Experimental results

composition, source, bulk modulus [GPa]
"Er2Ti2O7 (Fd-3m, powder, cubic pyrochlore)", measured, 220